## SrHfO3 [Cmcm, No. 63], +1.5% biaxial strain in the (010) plane
DFT-PBEsol results
remark: without LO-TO splitting
highest optical phonon frequency at Γ: 796 cm^-1

## C2N2Se3 [Pnma]
r2SCAN+D3(BJ) results
remark: without LO-TO splitting
highest optical phonon frequency at Γ: 2186 cm^-1
experiment: highest zone-centre phonon = 2130 cm⁻¹ (powder, ATR FT-IR)

## Rb2NaAsF6 [Fm-3m, No. 225]
DFT-PBEsol results
remark: without LO-TO splitting
highest optical phonon frequency at Γ: 479 cm^-1

## TiAl3-type VPd3
DFT-r2SCAN results
remark: without LO-TO splitting
highest optical phonon frequency at Γ: 214 cm^-1

## BaNiPdP4 [I-4m2, No. 119]
DFT-PBEsol results
remark: without LO-TO splitting
highest optical phonon frequency at Γ: 477 cm^-1

## Ag2In [Cm, No. 8]
PET-OMat-S (machine-learned potential) results
remark: without LO-TO splitting
highest optical phonon frequency at Γ: 156 cm^-1

## TiCo2Pt [P4/mmm, No. 123], -1.5% biaxial strain in the (001) plane
EAM (force field) results
remark: doubtful: it relaxed to a cell whose proportions differ from the given one's by over 8%; without LO-TO splitting
highest optical phonon frequency at Γ: 305 cm^-1

## Si2CSn [Fmm2], +3% biaxial strain in the (010) plane, other dimensions held
DFT-r2SCAN results
remark: without LO-TO splitting
highest optical phonon frequency at Γ: 652 cm^-1

## Cd2Au3Si [R-3m, No. 166], on the lattice of Cd2Ni3Si
SevenNet-0 (machine-learned potential) results
remark: without LO-TO splitting
highest optical phonon frequency at Γ: 389 cm^-1

## AlV3O9 [C2/c, No. 15]
DFT-r2SCAN results
remark: without LO-TO splitting
highest optical phonon frequency at Γ: 1052 cm^-1

## Cu3N [Pm-3m]
optB86b-vdW results
remark: without LO-TO splitting
highest optical phonon frequency at Γ: 651 cm^-1
experiment: Cu3N (cubic anti-ReO3, Pm-3m): highest zone-centre phonon = 629.1 cm⁻¹ (film, FTIR reflectivity and transmissivity)

## Nb3Te2 [I4/mmm, No. 139]
rev-vdW-DF2 results
remark: without LO-TO splitting
highest optical phonon frequency at Γ: 258 cm^-1

## In2GaN2As [P3m1, No. 156]
HSEsol results
remark: without LO-TO splitting
highest optical phonon frequency at Γ: 624 cm^-1

## Sr2MnNbO6 [I4/m, No. 87]
MACE-MPA-0 (machine-learned potential) results
remark: without LO-TO splitting
highest optical phonon frequency at Γ: 745 cm^-1

## Cu2SiSe2Te [Imm2]
DFT-PBEsol results
remark: without LO-TO splitting
highest optical phonon frequency at Γ: 404 cm^-1

## K4Zr5O12 [P-3m1, No. 164]
DFT-r2SCAN results
remark: has imaginary modes; without LO-TO splitting
highest optical phonon frequency at Γ: 881 cm^-1